First-principles data

compound  space group  system  lab value  functional  remark  volume [Å³ per atom]
Ag2 Br1 Cl1 Cs1 I1  Amm2  (1,1) superlattice  -  r2SCAN  -  36.3
Ba1 Bi1 Rh1  C2/m  -  -  r²SCAN+rVV10  -  29.5
Ge2 Mn1 Se4  R-3m  under 2 GPa  -  rVV10  -  22.1
Sc6TiSe8  Fm-3m  -  -  r2SCAN  -  21.2
SrBaSSe  R3m  -  -  SevenNet-l3i5 (machine-learned potential)  -  32.5
ScInSn2Cl8  P-1  -  -  r²SCAN+rVV10  -  26.9
Ge1 Mg1 P1  R-3m  -  -  r2SCAN  -  22.5
Ir1 Si1 Ti1  Pnma  -  -  HSE12  -  14.2
Al2 Ba1 Bi2 O7  R32  -  -  PBEsol  -  17.6
LuCuS2  P21/c  -  LuCuS2 (Pnma): volume = 20.06 Å³/atom (diffraction)  r²SCAN+rVV10  -  17.6
ordered GaTe0.375Se0.625  P3m1  (0001) plane strained biaxially by +4.5%  -  PET-MAD-S 1.6+D3(BJ) (machine-learned potential)  -  28.3
Au1 Cu1 Ga2 Ta8  P422  -  -  PET-MAD-S 1.6 (machine-learned potential)  -  16.9
In2SiO5  Pnnm  -  -  r2SCAN  -  14.3
Ga3AlN2P2  P3m1  -  -  PBEsol  -  15.3
Ce2 K1 Li1 O5  I4/mcm  -  -  r2SCAN  -  13.7
Ag3Sn  P63/mmc  -  Ag3Sn (Pmmn): volume = 18.49 Å³/atom (diffraction)  SCAN+rVV10  -  18.4
Al1 As1 Ga1 In2 N3  Cm  -  -  PET-MAD-S 1.6 (machine-learned potential)  -  15.6
In1 S1  Pnnm  -  volume = 23.29 Å³/atom (diffraction)  PBEsol+D3  doubtful: it relaxed to a cell whose proportions differ from the given one's by over 8%  22.5
α-oxygen (O)  -  under 4.5 GPa  -  HSE06+D3  -  13.3
K2CaZn2Te4  C2/m  -  -  r2SCAN  -  32.9
TiSnPtS6  R3  +2.4% biaxial strain in the (0001) plane  -  SevenNet-0+D3(BJ) (machine-learned potential)  doubtful: it relaxed to a cell whose proportions differ from the given one's by over 8%  19.4
Si5GeSn4  I-4m2  at 4 GPa  -  PBEsol  -  24.4
FeSi-type OsSi  P2_13  -  volume = 13.22 Å³/atom (diffraction)  WC  -  13.4
Y6BiO12  R-3  -3% biaxial strain in the (11-20) plane  -  PBEsol  -  13.3